Calculated properties

LaMnSbO6 (P312, trigonal) by HISS (remark: doubtful) → conduction-band effective mass 1.91 m_e
CuGeP (Cc) by HSE06 → calculated band gap 0.00 eV
Cs5TaO4Cl2 (Amm2, orthorhombic) by r2SCAN+rVV10 → E_hull 62 meV/atom, atomization energy per atom 4.56 eV per atom, ρ_calc 4.64 g/cm^3, formation energy per atom including spin-orbit coupling -2.370 eV per atom
BaPuO4 (Pbcm, orthorhombic) by r2SCAN+U → saturation magnetization 0.24 T
zirconium(IV) sulfide (R-3m, rhombohedral) by r2SCAN+rVV10 → phonon free energy F_ph(50 K) 40 meV/atom, phonon free energy F_ph(100 K) 37 meV/atom, phonon free energy F_ph(200 K) 22 meV/atom, phonon free energy F_ph(298 K) -3 meV/atom, phonon free energy F_ph(600 K) -120 meV/atom, phonon free energy F_ph(1000 K) -335 meV/atom
LiSc2TaO6 (R3, rhombohedral) by r2SCAN → calculated band gap 4.73 eV
AuGaI4 (I-4, tetragonal) by r2SCAN+rVV10 → E_hull 28 meV/atom, atomization energy per atom 2.45 eV per atom, ρ_calc 5.77 g/cm^3, formation energy per atom including spin-orbit coupling -0.324 eV per atom
TmTl (111) [Pm-3m]/CoPt (101) [P4/mmm] interface by r2SCAN+rVV10 → work of interfacial separation 3.33 J/m2, shortest interfacial contact distance 2.66 Å, ΔΦ (TmTl relative to CoPt) -2.02 eV
Rb2Se3 (Cmc21, orthorhombic) by r2SCAN+rVV10 shifted to the HSE06 gap → calculated absorption edge offset above E_g 0.13 eV, threshold energy for direct absorption of 10 per micrometer 2.13 eV, absorption coefficient at 589 nm from direct transitions 9.7 per μm, limiting efficiency of a 0.5-micrometre-thick solar cell based on the direct absorption spectrum 26.0 %
tetragonal platinum monoxide, (100) surface plane, terminated by half a layer of PtO2 over Pt by r2SCAN → Pt surface-atom displacement along the outward normal, referenced to the slab center -0.16 Å, O surface-atom displacement along the outward normal, referenced to the slab center -0.09 Å
Y3ZnAl2 (P4/mmm) by PBEsol → lowest optical phonon frequency at Γ (imaginary shown as negative) 96.78 cm-1, phonon-induced electrical resistivity parallel to the basal plane at 300 K 34.02 micro-ohm cm, phonon-limited electrical resistivity ρ_c at 300 K 42.41 micro-ohm cm, electron-phonon coupling constant λ 0.292, 300 K electron mean free path 7.091 nm
Pm-3m PrMg(110) on Pm-3m SrTiO3(110), fit 2 by r2SCAN+rVV10 (remark: this method failed a lab check: work of separation) → work of interfacial separation 2.43 J/m2
boron bromide (P63/m, hexagonal) by HSE06+BSE → E_b (lowest direct exciton) 2.878 eV, E_opt (first bright exciton) 3.938 eV
ordered Cs0.5Rb0.5CuS (P21/m, monoclinic) by r2SCAN+rVV10 shifted to the HSE06 gap → n (E ∥ c, λ = 589 nm) 1.86, refractive index at 589 nm normal to the bc plane 2.09, refractive index along the b axis at 589 nm 2.51
copper indium disulfide (R3m, rhombohedral) by r2SCAN + SOC (remark: The undoped crystal's own electrons and holes change the coefficient by 10 μV/K or more up to 10²⁰ per cm³ at 300 K, up to 10²⁰ at 600 K and up to 10²¹ at 900 K, and the second set's often at heavier doping and lower temperature too. Those values, of which some even have their sign reversed, hang on the overlap, and on giving electrons and holes the same relaxation time. r2SCAN can close a real gap. HSE06 gives these bands a gap of 0.02 eV) → undoped Seebeck coefficient α at 300 K (scattering rate ∝ DOS) -124 uV/K, undoped Seebeck coefficient α at 600 K (scattering rate ∝ DOS) -118 uV/K, undoped Seebeck coefficient α at 900 K (scattering rate ∝ DOS) -98 uV/K
rhombohedral La2Ni7 by r2SCAN → saturation magnetization 0.12 T, spin polarization at E_F -42 %; vs experiment: La2Ni7 (P63/mmc): saturation moment per atom 0.06778 μB (polycrystal, in a saturating field, 5 K, magnetisation to 9 T)
Sr2LuBiO6 (C2/m, monoclinic), (010) biaxial strain, ε = +0.8% by HSE06 → calculated lowest direct band-gap energy E_dir 3.856 eV, strain energy 1.365 meV/atom, mean in-plane stress σ_∥ (positive = tensile) 2.173 GPa
UPdGe (Pnma, orthorhombic), (100) surface plane, terminated by U over PdGe by r2SCAN → sphere-integrated magnetic moment of the topmost uranium atoms 2.64 μ_B
RbHgPuCl6 (P-31c, trigonal) by r2SCAN+U → saturation magnetization 0.19 T
orthorhombic distrontium silicide, (101) surface plane, terminated by Sr over SrSi, from the bulk band edges by r2SCAN → CBM depth below vacuum 1.77 eV
rutile HfO2 (P42/mnm), O vacancy by r2SCAN with HSE06 band edges (remark: further charges may be stable) → (2+/1+) double donor level above the valence band 3.21 eV, (2+/1+) double donor level below the conduction band 2.42 eV, (1+/0) donor level above the valence band 3.99 eV, (1+/0) donor level below the conduction band 1.64 eV
Tl3Cu2HgF9 (C2, monoclinic) by r2SCAN+U → mean atomic volume 15.4 Å3/atom
Na3Pu3TeS8 (R-3m) by HSE06 → calculated band gap 2.01 eV
FrVTe2 (C2/c, monoclinic) by r2SCAN+rVV10 shifted to the HSE06 gap → refractive index at 589 nm approximately along c* 1.89, refractive index at 589 nm for light polarized at 9° to a 2.29, refractive index along the b axis at 589 nm 2.43